DFT results

wurtsalt ZnZrN2 [P3m1]; WC; average volume per atom 12.0 A^3/atom
PuNdSbI2 [P3m1]; r²SCAN+rVV10; average volume per atom 36.9 A^3/atom
BiCd2O6As [Cmc2_1]; DFT-r2SCAN; average volume per atom 14.2 A^3/atom
Hf3Zr2Si4 [P21/c]; DFT-r2SCAN; average volume per atom 18.0 A^3/atom
Mg7Se2Te5 [R3m]; DFT-PBEsol; average volume per atom 31.2 A^3/atom
La5Si2O12 [C2/m]; DFT-r2SCAN; average volume per atom 14.3 A^3/atom
LaRhGa2Si [Imm2]; DFT-r2SCAN; average volume per atom 18.6 A^3/atom
Lu5Ir4Ge10 [P4/mbm]; DFT-r2SCAN; average volume per atom 18.5 A^3/atom
AlGa7N5As3 [P3m1], -1.5% (0001) biaxial strain; DFT-HSE06; average volume per atom 14.7 A^3/atom
Ga3Zr2 [Fdd2]; DFT-r2SCAN; average volume per atom 17.9 A^3/atom [observed: volume = 17.85 Å³/atom (diffraction)]
Cu3Ag2Pt [Pmmm]; DFT-PBEsol; average volume per atom 13.8 A^3/atom
MgBaSbH [P3m1]; PET-MAD-S 1.6 (machine-learned potential); average volume per atom 25.8 A^3/atom
Nb2Y2C3 [C2/m]; r²SCAN+D3(BJ); average volume per atom 15.5 A^3/atom
MoSmO4 [C2/c]; r²SCAN+U; average volume per atom 12.8 A^3/atom
B2 nickel monoaluminide; HSE03; average volume per atom 11.8 A^3/atom [observed: volume = 11.96 Å³/atom (diffraction)]
SnIn2Pt6Sb [P-6m2]; DFT-PBEsol; average volume per atom 18.8 A^3/atom
Mn5Ga2Si [I4/mmm]; DFT-PBEsol (remark: doubtful: the cells may be in different spin or electronic states, so their differences needn't come from the stated change); average volume per atom 12.0 A^3/atom
copper aluminum ditelluride [Pm], external pressure of 2 GPa; r²SCAN+D3(BJ); average volume per atom 24.4 A^3/atom
KNaTl2Cl4 [P2/m]; r²SCAN+rVV10; average volume per atom 29.0 A^3/atom
Ta9Hf7N24 [R-3]; DFT-r2SCAN; average volume per atom 12.1 A^3/atom
In5As2P2Sb [P1], P1 order with 44% unlike pairs; DFT-r2SCAN; average volume per atom 28.5 A^3/atom
Lu2NaF7 [R-3m]; DFT-r2SCAN; average volume per atom 13.5 A^3/atom
YGa2 [C2/m]; DFT-PBEsol; average volume per atom 20.6 A^3/atom [observed: YGa2 (P6/mmm): volume = 21.10 Å³/atom (diffraction)]
Ag4Y2AlLa [P4/mmm], 1:1 superlattice; DFT-r2SCAN; average volume per atom 22.6 A^3/atom
RaRhCuH6 [C2/m]; DFT-r2SCAN; average volume per atom 12.6 A^3/atom
Ag2Sr2S2Se [C2/m]; PET-OMat-S (machine-learned potential); average volume per atom 25.9 A^3/atom
AgRh3Ir2 [P3m1]; DFT-r2SCAN; average volume per atom 14.5 A^3/atom
CaSrRa2Br8 [C2/m], uniaxial [010] strain of +1%; DFT-HSE06; average volume per atom 36.7 A^3/atom
W2V4Nb3 [P-3m1]; DFT-r2SCAN; average volume per atom 15.4 A^3/atom
Sn4CuAg [P4/mmm]; DFT-r2SCAN; average volume per atom 23.9 A^3/atom
CuAgZr2 [P4/mmm]; r²SCAN+SOC; average volume per atom 18.3 A^3/atom
aluminum niobate [Pbcn]; DFT-r2SCAN; average volume per atom 10.0 A^3/atom